{"formula": "Ti12HfIn3", "sg": "Imm2, no. 44", "case": "at 3 GPa", "xc": "r2SCAN meta-GGA", "average volume per atom [Å³/atom]": 17.8}
{"formula": "AcMnTeO6", "sg": "Cc, no. 9", "xc": "r2SCAN+U", "Mn-projected spin moment magnitude from a calculation with spin-orbit coupling [μB]": 3.36, "total spin mag. moment incl. SO coupling [μB per formula unit]": 4.00}
{"formula": "BaGa2SiS6", "sg": "P1, no. 1", "xc": "r2SCAN meta-GGA", "hole mass along an axis tilted 21° from [111] [m_e]": 1.1, "hole mass along an axis tilted 16° from [10−1] [m_e]": 3.5, "hole mass along an axis tilted 20° from [1−11] [m_e]": 4.2}
{"formula": "YNiAuZn", "sg": "R3m, no. 160", "case": "+2.25% equibiaxial strain in (0001)", "xc": "DFT-LDA", "average volume per atom [Å³/atom]": 17.5}
{"formula": "Ca3Cu2Ga", "sg": "P4/mmm, no. 123", "xc": "DFT (PBEsol)", "mass per unit volume [g/cc]": 3.986, "average nearest-neighbor distance ⟨d_NN⟩ [Å]": 3.042, "lattice parameter along the a axis [Å]": 3.485, "cell length c [Å]": 10.88, "mean bond length between the Cu site and its 8 nearest neighbours [Å]": 3.031}
{"formula": "C5H6N4O", "sg": "P21/c, no. 14", "xc": "r2SCAN+rVV10 shifted to the HSE06 gap", "direct optical absorption onset E_onset at 1 μm⁻¹ [eV]": 3.62, "theoretical absorption onset energy minus bandgap [eV]": 0.12, "direct optical absorption onset E_onset at 10 μm⁻¹ [eV]": 3.71, "absorption coefficient at 589 nm from direct transitions [per μm]": 0.00, "ideal solar cell efficiency for a 0.5 μm thick absorber with direct absorption only [%]": 0.8}
{"formula": "RbBa2VF8", "sg": "P2/m", "xc": "r2SCAN+U", "m* of holes at 3° from the normal to (001) [m_e]": 46}
{"formula": "FeIrSb6", "sg": "C2/m, no. 12", "xc": "r2SCAN+rVV10", "theoretical E_g [eV]": 0.00}
{"formula": "dolomite-type BaTi(BO3)2", "sg": "R-3", "case": "interstitial H, in the growth that favours it most", "xc": "r2SCAN with HSE06 band edges", "remark": "The perfect crystal gains by a distortion that a defect or a carrier set off in another calculation, so it is probably unstable at 0 K, and these numbers are for the undistorted form", "formation energy with the Fermi level at midgap [eV]": 0.34}
{"formula": "FeTc3O12", "sg": "R3c", "xc": "r2SCAN meta-GGA", "average Fe Bader charge [e]": 1.99, "average Tc Bader charge [e]": 2.62, "average O Bader charge [e]": -0.82}
{"formula": "Li2CeNdSe4", "sg": "P2/m", "xc": "r2SCAN+rVV10", "density-of-states mass of conduction electrons [m_e]": 0.89, "effective DOS N_c (T = 300 K) [cm⁻³]": 2.1e+19, "spacing of the two lowest conduction bands in the spin channel of the CBM [eV]": 0.02, "m*_DOS,h [m_e]": 28, "valence-band effective DOS at room temperature [cm⁻³]": 3.8e+21, "energy offset ΔE to the next same-spin valence band [eV]": 1.28}
{"formula": "AgAl", "sg": "P63/m, no. 176", "xc": "DFT-LDA", "remark": "doubtful", "average DOS within approximately ±0.4 eV of the Fermi level [states/eV per atom]": 0.199}
{"formula": "AuGeP2", "sg": "I-42d, no. 122", "xc": "r2SCAN meta-GGA", "worst-axis ρ_0λ [×10⁻¹⁶ Ω m²]": 18.2}
{"formula": "Y2Te4O11", "sg": "C2/c, no. 15", "xc": "r2SCAN meta-GGA", "elastic constant C46 [GPa]": -13.6}
{"formula": "VO2F", "sg": "Cc, no. 9", "xc": "r2SCAN meta-GGA", "bulk modulus B [GPa]": 32}
{"formula": "SrPdIn2Sn", "sg": "I4mm, no. 107", "xc": "r2SCAN meta-GGA", "unscreened Drude plasma energy [eV]": 5.16, "lowest plasmon frequency [eV]": 11.70, "Q_LSP (−ε′/ε″) at 633 nm": 0.01, "solar energy absorption of an opaque layer [%]": 41, "visible light transmittance of a 10 nm film [%]": 20, "width of the hyperbolic region [eV]": 0.00}
{"formula": "AlAs0.4375Sb0.5625/MgSe0.875Te0.125 on InP(110)", "xc": "HSE06 + spin-orbit coupling", "remark": "this method failed a lab check: barrier for electrons", "CBM of MgSe0.875Te0.125 relative to AlAs0.4375Sb0.5625 [eV]": -0.060}
{"formula": "NiRh4CuAl2", "sg": "P4/mmm, no. 123", "xc": "r2SCAN meta-GGA", "DOS at E_F [per eV per atom]": 0.46}
{"formula": "Cmcm TiSi2(021) on R-3c LaAlO3(11-20)", "xc": "r2SCAN+rVV10", "remark": "this method failed a lab check: work of separation", "interfacial work of separation [J/m2]": 1.35}
{"formula": "Ti2Mn3Sb2", "sg": "R3m, no. 160", "xc": "r2SCAN meta-GGA", "5p-projected electron count per Sb site in the occupied bands": 4.0, "mean energy of the filled antimony 5p states measured from the Fermi level [eV]": -4.14}
{"formula": "Pr3SiN3Se2", "sg": "R-3", "xc": "r2SCAN meta-GGA", "density-of-states mass of conduction electrons [m_e]": 3.4, "effective DOS N_c (T = 300 K) [cm⁻³]": 1.6e+20, "energy separation to the next conduction band [eV]": 0.08, "effective hole mass [m_e]": 9.5, "m*_DOS,h [m_e]": 12, "valence-band effective DOS at room temperature [cm⁻³]": 1e+21}
{"formula": "CaRh2O4", "sg": "Pnma, no. 62", "xc": "r2SCAN meta-GGA", "conduction-band effective mass [m_e]": 1.10}
{"formula": "Bi3InS6", "sg": "R3m, no. 160", "xc": "r2SCAN+rVV10 and r2SCAN", "Fröhlich α (electrons)": 0.839, "polaron binding energy E_pol (electron) [meV]": 24, "electron polaron effective mass [m_e]": 0.29, "hole Fröhlich coupling constant": 1.56, "polaron binding energy for holes [meV]": 46, "polaron mass for holes [m_e]": 1.4}
{"formula": "BaO", "sg": "P63/mmc, no. 194", "case": "wurtzite starting geometry", "measured": "BaO (Fm-3m): thermal conductivity 3 W/(m K) (300 K, experimental value quoted from Landolt-Börnstein), thermal conductivity 3 W/(m K) (ceramic, 298 K), thermal conductivity 2.3 W/(m K) (300 K)", "xc": "PET-MAD-S 1.6 (machine-learned potential)", "lattice thermal conductivity at room temperature, averaged over x, y and z [W m⁻¹ K⁻¹]": 9.328, "lattice thermal conductivity perpendicular to the c axis at room temperature [W m⁻¹ K⁻¹]": 9.278, "lattice contribution to the c-axis thermal conductivity at room temperature [W m⁻¹ K⁻¹]": 9.428, "isotopically pure lattice thermal conductivity κ_pure at room temperature, averaged over x, y and z [W m⁻¹ K⁻¹]": 9.361}
{"formula": "Ga2SnO4", "sg": "Ama2, no. 40", "xc": "r2SCAN meta-GGA", "main component V_zz of the EFG tensor at Ga [×10²¹ V/m²]": 3.78, "Ga-site field-gradient asymmetry parameter": 1, "magnitude of the Ga quadrupole coupling constant [MHz]": 15.6, "highest Ga NQR frequency [MHz]": 9.01, "main component V_zz of the EFG tensor at Sn [×10²¹ V/m²]": -26.9, "Sn-site field-gradient asymmetry parameter": 0.14}
{"formula": "a-Al–N–O (42.9 at.% Al, 14.3 at.% N and 42.9 at.% O)", "case": "Ti substitutional on Al (Ti_Al), avg. over sites", "xc": "HSE06 hybrid DFT", "remark": "this method failed its lab check in oxides; a learned potential made the glass", "ε(+/0) − E_v [eV]": 2.67, "E_c − ε(+/0) [eV]": 1.90, "ε(0/-) − E_v [eV]": 4.46, "E_c − ε(0/-) [eV]": 0.11}
{"formula": "SrNb3Se6", "sg": "P63/mcm", "xc": "r2SCAN+rVV10", "worst-axis ρ_0λ [×10⁻¹⁶ Ω m²]": 107}
{"formula": "CdZnSe2", "sg": "Cm, no. 8", "case": "Cd self-interstitial (Cd_i), optimal growth conditions for forming the defect", "xc": "r2SCAN+rVV10 with HSE06 band edges", "remark": "further charges may be stable", "formation energy with the Fermi level at midgap [eV]": 1.30}
{"formula": "orthorhombic LaGaO3", "sg": "Pnma", "measured": "band gap 4.4 eV (orthorhombic perovskite)", "xc": "r2SCAN meta-GGA", "theoretical lowest direct bandgap [eV]": 4.51}
{"formula": "LaAg2Zn2", "sg": "I4/mmm", "xc": "r2SCAN meta-GGA", "remark": "metallic, and in good metals electrons carry most of the heat", "B/G ratio": 4.23, "P-wave velocity V_P [km/s]": 3.56, "v_t [km/s]": 1.51, "average sound velocity [km/s]": 1.71, "Debye temperature T_D [K]": 185, "minimum lattice thermal conductivity [W m⁻¹ K⁻¹]": 0.48}
{"formula": "In3GaSb4", "sg": "P-43m, no. 215", "case": "antimony 3d5/2 core state", "xc": "HSE06 hybrid DFT", "binding energy E_B (E_VBM = 0) [eV]": 524.78}
{"formula": "YS2", "sg": "Pnma", "xc": "HSE06 hybrid DFT", "theoretical lowest direct bandgap [eV]": 2.07, "theoretical band-gap energy (incl. SOC) [eV]": 1.00}